{"compound": "ZnCrF5", "space_group": "C2/c", "method": "r²SCAN+U", "magnetization [T]": 0.41}
{"compound": "Fe4Ti2O9", "space_group": "#2", "method": "r²SCAN+U", "magnetization [T]": 0.60}
{"compound": "ZrNi4As2", "space_group": "#136", "method": "r²SCAN", "magnetization [T]": 0.072, "degree of spin polarisation at the Fermi energy [%]": -9}
{"compound": "CoNi3", "space_group": "#65", "method": "r²SCAN", "magnetization [T]": 1.12, "degree of spin polarisation at the Fermi energy [%]": -72, "observed": "CoNi3 (alloy, Fm-3m): saturation moment per atom 0.9625 μB (magnetic induction)"}
{"compound": "V3MnPd12", "space_group": "P4/mmm", "method": "r²SCAN", "magnetization [T]": 0.068, "degree of spin polarisation at the Fermi energy [%]": 15}
{"compound": "Rb2U3PuO12", "space_group": "#166", "method": "r²SCAN", "magnetization [T]": 0.13}
{"compound": "Ba2EuB6O12", "space_group": "#148", "method": "r²SCAN", "magnetization [T]": 0.29}
{"compound": "YPu2Br6", "space_group": "#12", "method": "r²SCAN+rVV10", "magnetization [T]": 0.51, "degree of spin polarisation at the Fermi energy [%]": 86}
{"compound": "RhIrPt6", "space_group": "#12", "method": "r²SCAN", "magnetization [T]": 0.25, "degree of spin polarisation at the Fermi energy [%]": 14}
{"compound": "NaCaVF6", "space_group": "#102", "method": "r²SCAN+U", "magnetization [T]": 0.19}
{"compound": "C26H24CuN6O6", "space_group": "#2", "method": "r²SCAN+rVV10", "magnetization [T]": 0.019}
{"compound": "NpSe4Br6", "space_group": "#2", "method": "r²SCAN+rVV10", "magnetization [T]": 0.099}
{"compound": "Na3Ce2CrS6", "space_group": "C2/m", "method": "r²SCAN", "magnetization [T]": 0.21, "degree of spin polarisation at the Fermi energy [%]": 100}
{"compound": "EuFeOSe", "space_group": "#129", "method": "r²SCAN", "magnetization [T]": 0.49, "degree of spin polarisation at the Fermi energy [%]": 100}
{"compound": "FeCr2V3(PO4)6", "space_group": "#1", "method": "r²SCAN+U", "magnetization [T]": 0.083}
{"compound": "Hf4PdZn3", "space_group": "#123", "method": "r²SCAN", "magnetization [T]": 0.052, "degree of spin polarisation at the Fermi energy [%]": 25}
{"compound": "K2Na2Eu4Ta2O13", "space_group": "#15", "method": "r²SCAN", "magnetization [T]": 0.82}
{"compound": "GdPo (gadolinium polonide)", "space_group": "#187", "method": "r²SCAN+rVV10", "magnetization [T]": 1.44, "degree of spin polarisation at the Fermi energy [%]": -18}
{"compound": "CoIr3", "space_group": "#44", "method": "r²SCAN", "magnetization [T]": 0.66, "degree of spin polarisation at the Fermi energy [%]": -31}
{"compound": "KCuVCl5", "space_group": "#15", "method": "r²SCAN+U", "magnetization [T]": 0.12}
{"compound": "RhPd9Pt2", "space_group": "P4/mmm", "method": "r²SCAN", "magnetization [T]": 0.35, "degree of spin polarisation at the Fermi energy [%]": -41}
{"compound": "CrRh4Pt4", "space_group": "#139", "method": "r²SCAN", "magnetization [T]": 0.039, "degree of spin polarisation at the Fermi energy [%]": 17}
{"compound": "La4RhGe3", "space_group": "#25", "method": "r²SCAN", "magnetization [T]": 0.042, "degree of spin polarisation at the Fermi energy [%]": -13}
{"compound": "CeCd2", "space_group": "#191", "method": "r²SCAN", "magnetization [T]": 0.22, "degree of spin polarisation at the Fermi energy [%]": 32}
{"compound": "La3Cu2", "space_group": "#139", "method": "r²SCAN", "magnetization [T]": 0.057, "degree of spin polarisation at the Fermi energy [%]": 4}
{"compound": "CaAg2RhF8", "space_group": "#10", "method": "r²SCAN", "magnetization [T]": 0.070, "degree of spin polarisation at the Fermi energy [%]": -99}
{"compound": "BiPaV2O8", "space_group": "#119", "method": "r²SCAN", "magnetization [T]": 0.14, "degree of spin polarisation at the Fermi energy [%]": 99}
{"compound": "Ba3Rh4Sb4", "space_group": "#71", "method": "r²SCAN+rVV10", "magnetization [T]": 0.019, "degree of spin polarisation at the Fermi energy [%]": -2}
{"compound": "Li4PaNp3S8", "space_group": "#166", "method": "r²SCAN", "magnetization [T]": 0.48, "degree of spin polarisation at the Fermi energy [%]": 100}
{"compound": "Mn4Rh2As3", "space_group": "#38", "method": "r²SCAN", "magnetization [T]": 0.73, "degree of spin polarisation at the Fermi energy [%]": -24}
{"compound": "K3NaHg2F9", "space_group": "#164", "method": "r²SCAN", "magnetization [T]": 0.046, "degree of spin polarisation at the Fermi energy [%]": -100}
{"compound": "La2PdSn2", "space_group": "#12", "method": "r²SCAN", "magnetization [T]": 0.017, "degree of spin polarisation at the Fermi energy [%]": 31}